Computed values

At the r²SCAN+U level, Ni5O6 [#12] shows a net magnetization of 0.0 Bohr magnetons per atom.
At the AM05 level, Fe3Ag [#221] (remark: doubtful: it includes the strain energy of another functional's geometry) shows a ΔE_mix vs. Fm-3m Ag and Fm-3m Fe of 355.0 meV per atom.
At the r²SCAN+rVV10 level, La2CuSbS5 [#46] shows a crystallographic density D_x of 4.88 g/cm3, an energy above the convex hull of competing phases of 139 meV per atom and a cohesive energy of 4.85 eV/atom.
According to r²SCAN+rVV10, SbSiSe3 [#148] has a net magnetization of 0.0 Bohr magnetons per atom.
At the r²SCAN+D4 level, C6H9PN2 [#8] shows a calculated lowest direct bandgap of 4.48 eV.
At the r²SCAN+U level, Rb4Co2F11 [#107] shows a crystallographic density D_x of 3.75 g/cm3 and an energy above the convex hull of competing phases of 30 meV per atom.
At the r²SCAN+rVV10 level, SiSbH [#36] shows a crystallographic density D_x of 3.98 g/cm3, an energy above the convex hull of competing phases of 99 meV per atom and a cohesive energy of 3.22 eV/atom.
According to r²SCAN+rVV10, LiCrSn2Se6 [C2/m] has a DOS effective mass of electrons m_de of 1.24 m_e, a lightest principal electron mass of 0.46 m_e, an electron effective mass in the heaviest direction of 2.59 m_e, an energy separation to the next conduction band at the CBM of 0.29 eV, a hole density-of-states effective mass of 1.45 m_e and a hole effective mass in the lightest direction of 0.39 m_e.
At the vdW-DF-cx level, HfNiGe [#216] (using the HfNiSn cell parameters) shows a calculated smallest direct gap of 1.284 eV.
According to r2SCAN meta-GGA, Y2Co3Ga [#166] (spin polarisation off) has a crystallographic density D_x of 7.54 g/cm3, a cohesive energy of 4.34 eV/atom and a total density of states (TDOS) at E_F of 0.826 per eV per atom.
At the r²SCAN+rVV10 level, RuRhSb2 [#11] shows a crystallographic density D_x of 10.13 g/cm3, an energy above the convex hull of competing phases of -11 meV per atom, a cohesive energy of 4.92 eV/atom and a total density of states (TDOS) at E_F of 0.20 per eV per atom.
As measured, unstrained CdTe (F-43m) has a hole mass of 0.72 mₑ (of the heavy hole). According to DFT-LDA, cadmium telluride (CdTe) (+1.5% biaxial strain in (001), no Poisson relaxation) has a hole effective mass m_h* harmonically averaged over directions of 0.109 m_e, an elastic strain energy of 2.678 meV per atom and a direction-averaged in-plane stress σ_ip (positive for tension) of 1.420 GPa.